Computed values

| Compound | Space group | observed | Method | Result |
|---|---|---|---|---|
| SrPdP2O7 | Imma, no. 74 | - | r2SCAN | shear modulus 31.5 GPa; Young's modulus 82.2 GPa; Poisson ratio 0.30; density 4.09 g/cm³; hydrostatic bulk modulus 65.6 GPa; universal anisotropy index 1.0 |
| C8H12Cu2O8P2 | P21/c, no. 14 | - | r²SCAN+rVV10 | shear modulus 15.0 GPa; Young's modulus 38.9 GPa; Poisson ratio 0.30; density 2.41 g/cm³; hydrostatic bulk modulus 30.3 GPa; universal anisotropy index 2.4 |
| Sn5PSe4 | I4/mmm, no. 139 | - | r²SCAN+rVV10 | shear modulus 25.1 GPa; Young's modulus 65.3 GPa; Poisson ratio 0.30; density 6.09 g/cm³; hydrostatic bulk modulus 53.4 GPa; universal anisotropy index 3.2 |
| YSc2N3 | P-3m1 | - | r2SCAN | shear modulus 147 GPa; Young's modulus 353 GPa |
| MoP | I41md, no. 109 | MoP (WC-type hexagonal, P-6m2): bulk modulus 213 GPa (powder, 300 K, high-pressure synchrotron XRD); MoP (hexagonal, P-6m2): density 7.34 g/cm³ (298 K) | r2SCAN | shear modulus 124 GPa; Young's modulus 315 GPa; Poisson ratio 0.27; density 7.29 g/cm³; hydrostatic bulk modulus 229 GPa; universal anisotropy index 0.24 |
| Mn4OF8 | Cc | - | r²SCAN+U | shear modulus 17.7 GPa; Young's modulus 45.0 GPa; Poisson ratio 0.27; density 3.62 g/cm³; hydrostatic bulk modulus 29.9 GPa; universal anisotropy index 1.4 |
| WCr | Imma | - | r2SCAN | shear modulus 132 GPa; Young's modulus 332 GPa; Poisson ratio 0.26; density 14 g/cm³; hydrostatic bulk modulus 229 GPa; universal anisotropy index 0.23 |
| Ca4ScIn5 | P4/mmm, no. 123 | - | r2SCAN | shear modulus 23.9 GPa; Young's modulus 60.4 GPa; Poisson ratio 0.26; density 4.80 g/cm³; hydrostatic bulk modulus 42.6 GPa; universal anisotropy index 3.1 |
| inverse spinel MgIn2S4 | Imma, no. 74 | - | r²SCAN+rVV10 | shear modulus 29 GPa; Young's modulus 77 GPa |
| Y4Pd3Al16 | P4/mmm, no. 123 | - | r2SCAN | shear modulus 64 GPa; Young's modulus 158 GPa |
| Hf2PtAl3 | R-3m, no. 166 | - | r2SCAN | shear modulus 101 GPa; Young's modulus 249 GPa; Poisson ratio 0.23; density 10.4 g/cm³; hydrostatic bulk modulus 154 GPa; universal anisotropy index 0.01 |
| La2TiO5 | Pnma, no. 62 | - | r²SCAN+U+rVV10 | shear modulus 53 GPa; Young's modulus 140 GPa |
| Sc4Ru7Ge6 | Im-3m, no. 229 | - | LDA | shear modulus 90 GPa; Young's modulus 234 GPa |
| Sr3AgAl4 | Pmmn, no. 59 | - | r2SCAN | shear modulus 11.2 GPa; Young's modulus 30.5 GPa; Poisson ratio 0.36; density 3.45 g/cm³; hydrostatic bulk modulus 36.3 GPa; universal anisotropy index 16 |
| Tl2CuFeGa2Te6 | P-4m2, no. 115 | - | r²SCAN+rVV10 | shear modulus 15 GPa; Young's modulus 40 GPa |
| Ca2MgPt2Sn3 | Cm, no. 8 | - | r2SCAN | shear modulus 37.5 GPa; Young's modulus 96.3 GPa; Poisson ratio 0.28; density 7.85 g/cm³; hydrostatic bulk modulus 72.6 GPa; universal anisotropy index 0.76 |
| Y3AgGa | Cmcm, no. 63 | - | r2SCAN | shear modulus 31.8 GPa; Young's modulus 81.4 GPa; Poisson ratio 0.28; density 5.77 g/cm³; hydrostatic bulk modulus 60.9 GPa; universal anisotropy index 0.58 |
| ZrFeSi2 | Cmce, no. 64 | - | r2SCAN | shear modulus 105 GPa; Young's modulus 251 GPa; Poisson ratio 0.20; density 5.88 g/cm³; hydrostatic bulk modulus 139 GPa; universal anisotropy index 0.10 |
| Fe3Rh5Si2 | P4/mbm, no. 127 | - | r2SCAN | shear modulus 79 GPa; Young's modulus 210 GPa |
| Fe3Co2Ir3 | P4/mmm, no. 123 | - | r2SCAN | shear modulus 124 GPa; Young's modulus 320 GPa |
| Ca3Bi4 | Fdd2, no. 43 | - | r2SCAN | shear modulus 17 GPa; Young's modulus 44 GPa |
| ZrTaIr2GeSb | P-4m2, no. 115 | - | r2SCAN | shear modulus 79.8 GPa; Young's modulus 209 GPa |
| Al2Ge2S7 | Imm2, no. 44 | - | r²SCAN+rVV10 | shear modulus 20 GPa; Young's modulus 50 GPa |
| TiNb2 | P-3m1, no. 164 | - | r²SCAN+D4 | shear modulus 37 GPa; Young's modulus 103 GPa |